First-principles data

[r2SCAN+rVV10] BaYGaS₄ [P2₁/m]: m_h* along b = 0.33 m₀, effective mass of holes at an angle of 8° to [101] = 3.8 m₀, effective mass of holes at an angle of 8° to [101̄] = 5.2 m₀
[HSE06 hybrid DFT] EuTi(PO₄)₂ [C2]: computed E_g = 0.17 eV
[r2SCAN+rVV10] CaSn₃Se₄ [Cmmm]: tin 5s occupation number per atom = 1.9, centroid of the occupied Sn 5s PDOS (E_F = 0) = -6.47 eV, tin 5p occupation number per atom = 1.7, selenium 4p occupation number per atom = 4.7, centroid of the occupied Se 4p PDOS (E_F = 0) = -3.56 eV
[r2SCAN+rVV10] amorphous Sn40Zn36In24 oxide (remark: a learned potential made the glass): electronic dielectric constant ε_el = 4.38, total static dielectric constant = 15.1
[r2SCAN meta-GGA] NaTbGeO₄ [Pnma]: K/G = 2.03, P-wave velocity V_P = 5.42 km s⁻¹, transverse speed of sound = 2.96 km s⁻¹, v_m = 3.30 km s⁻¹, T_D = 408 K, minimum lattice thermal conductivity = 1.1 W m-1 K-1
[r2SCAN meta-GGA] PtRuO₄ [Cmmm]: computed E_g = 0.00 eV
[r2SCAN meta-GGA] Sr₂PdZnN [P2₁/m] (remark: metallic, and in good metals electrons carry most of the heat): K/G = 2.83, P-wave velocity V_P = 3.73 km s⁻¹, transverse speed of sound = 1.83 km s⁻¹, v_m = 2.05 km s⁻¹, T_D = 217 K, minimum lattice thermal conductivity = 0.52 W m-1 K-1
[r2SCAN+rVV10] C₆H₈Ag₂N₄O₆S [P1̄], (111̄) face, terminated by H (out of AgCHO) over HO (out of HO₂), half a plane of H, CNO, half a plane of H, O (out of HO₂), AgH, CH₂N₂SO, C, AgCO (out of AgCHO) and H, from the bulk band edges: surface electron affinity χ = 4.20 eV
[r2SCAN+U+rVV10] Sr₂FeO₃Br [P4/nmm]: m_e* in the ab plane = 20 m₀
[r2SCAN+D3(BJ)-ATM] Mo2S3Se [Pmc21], sheet, 2 layers (remark: doubtful): valence band maximum below the vacuum level = 5.94 eV
[r2SCAN+rVV10 with HSE06 band edges] orthorhombic LaRhO₃(100) on an orthorhombic Bi₂SiO₅(110) substrate: VBM of the film relative to the substrate = 1.35 eV
[DFT (PBEsol)] Y₂NiGaSn₅ [Amm2], (115) face, without spin polarization: surface energy σ = 0.94 J m⁻²
[r2SCAN meta-GGA] Nd2SiO4Se [Pbcm]: F_vib including zero-point energy at 50 K = 67 meV atom⁻¹, F_vib including zero-point energy at 100 K = 65 meV atom⁻¹, F_vib including zero-point energy at 200 K = 53 meV atom⁻¹, F_vib including zero-point energy at 298 K = 34 meV atom⁻¹, F_vib including zero-point energy at 600 K = -62 meV atom⁻¹, F_vib including zero-point energy at 1000 K = -243 meV atom⁻¹
[r2SCAN+rVV10 shifted to the HSE06 gap] TlPuSe₂ [P6₃/mmc]: ordinary-ray index of refraction at a wavelength of 589 nm = 2.86, n_c(589 nm) = 2.65
[r2SCAN meta-GGA] La4Cu2Ag5 [P2/m]: imaginary part of the interband dielectric function at 3 eV = 8.2, imaginary part of the interband dielectric function at 5 eV = 4.9
[r2SCAN+U] SrMo₄O₁₂ [Im3̄m]: reflectance at 450 nm = 24 %, reflectance at 550 nm = 11 %, reflectance at 633 nm = 3 %, reflectance at 650 nm = 1 %
[r2SCAN+rVV10] InGaTeS2 [Cmc21]: incompressibility = 34 GPa
[r2SCAN+rVV10] C12H12Cu2N8 [P21/c]: m_h* (DOS) = 12 m₀, valence-band effective DOS at 300 K = 1.1e+21 per cm³, VB1–VB2 splitting = 0.00 eV
[r2SCAN meta-GGA] Nb6RhZn [I4/mmm]: niobium 4d occupation number per atom = 4.3, centroid of the occupied Nb 4d PDOS (E_F = 0) = -2.02 eV, rhodium 4d occupation number per atom = 8.2, centroid of the occupied Rh 4d PDOS (E_F = 0) = -3.14 eV, zinc 3d occupation number per atom = 9.9, centroid of the occupied Zn 3d PDOS (E_F = 0) = -7.38 eV
[r2SCAN+U] Zn₂FeRh₃O₈ [R3̄m]: principal EFG component V_zz at the Rh site = 1.58 ×10²¹ V/m², asymmetry parameter of the electric field gradient at Rh = 0.18
[r2SCAN+rVV10 shifted to the HSE06 gap] Sr2InSbS5 [Cmc21]: refractive index extrapolated to infinite wavelength = 2.65, electronic dielectric constant = 7.03, refractive index n (λ = 589 nm) = 2.93, long-wavelength birefringence = 0.190, Δn(589 nm) = 0.300, optical absorption edge at 1 μm⁻¹ (direct transitions only) = 2.43 eV
[r2SCAN+U] LaMoO₄ [Cmcm], 600 K: κ_L along a in a single 100 nm grain = 3.8 W m-1 K-1, lattice thermal conductivity along the b axis within a single 100 nm grain = 1.3 W m-1 K-1, lattice thermal conductivity κ_L of an individual 100 nm crystallite along the c axis = 1.8 W m-1 K-1
[r2SCAN meta-GGA] BiMg₂O₂(PO₄) [Pnma]: electronic dielectric constant = 3.31, ionic dielectric constant = 8.21, refractive index n = 1.82, birefringence = 0.132, reflectivity below the band gap = 0.085, electronic polarizability = 12.8 Å³ per formula unit
[a hybrid's calculation of manganese's light (HSE06 ΔSCF on r2SCAN+U's structure, scaled to measurement)] CsMg2P3O10 [Pbcn]: E_em(Mn²⁺) = 1.837 eV